Computed values

antifluorite Li2Se by PBE → formation energy -1.27 eV/atom; vs experiment: formation enthalpy -434.1 kJ/mol (298 K, average of two measurements, calorimetry)
Ru2TaY (space group Fm-3m) by r2SCAN → formation energy -0.37 eV/atom
FeCdKCl5 (space group C2/c) by r2SCAN+U+rVV10 → formation energy -1.50 eV/atom
HfCr6Ga6 (space group Imm2) by r2SCAN → formation energy -0.10 eV/atom
Pt4B (space group I41/amd) by r2SCAN → formation energy -0.10 eV/atom
PtAlW2 (space group Pmmm) by MACE-MPA-0 (machine-learned potential) → formation energy -0.15 eV/atom
ZrTi2S3Se3 (space group P3m1) by rVV10 → formation energy -1.34 eV/atom
Al2Co (space group P4/mmm) by RPA@r2SCAN → formation energy -0.37 eV/atom
TaNbMo2C2 (space group P3m1) by LDA (remark: doubtful: it includes the strain energy of another functional's geometry) → formation energy -0.40 eV/atom
PuCsO4 (space group P21/c) by r2SCAN → formation energy -2.42 eV/atom
CuNiI4 (space group C2) by r2SCAN+U+rVV10 → formation energy -0.11 eV/atom
orthorhombic LiBH4 by HSE06 → formation energy -0.36 eV/atom; vs experiment: formation enthalpy -194.2 kJ/mol
3C-SiC (space group F-43m) by r2SCAN → formation energy -0.30 eV/atom; vs experiment: formation enthalpy -65.3 kJ/mol, or -0.338 eV/atom (cubic, beta, 298.15 K)
Y2SmRb3Se6 (space group C2/m) by r2SCAN+rVV10 → formation energy -2.04 eV/atom
C4H20B4Cl2P2O6 (space group P-1) by rVV10 → formation energy -0.78 eV/atom
Nb2Pt2InAl (space group Pm) by r2SCAN → formation energy -0.68 eV/atom
Sc3GeSe2 (space group C2/m) by r2SCAN → formation energy -1.60 eV/atom
Cd3PbSe2Te2 (space group Amm2) by HSE06 → formation energy -0.57 eV/atom
AgCo2Hf (space group P4/mmm) by PET-OMat-S (machine-learned potential) → formation energy -0.07 eV/atom
La3Mg7In2 (space group R-3m) by r2SCAN → formation energy -0.23 eV/atom
Zr3HfSr4O12 (space group P-1) by r2SCAN → formation energy -3.61 eV/atom
orthorhombic Ag2SO4 (space group Fddd) by revPBE+D3 → formation energy -0.76 eV/atom; vs experiment: formation enthalpy -716 kJ/mol, or -1.06 eV/atom (298.15 K, evaluated thermochemical table)
Al8Pt4RhIr (space group P2/m) by HSE06 → formation energy -1.20 eV/atom
AlBa2Se4 (space group P21/c) by r2SCAN+rVV10 → formation energy -1.81 eV/atom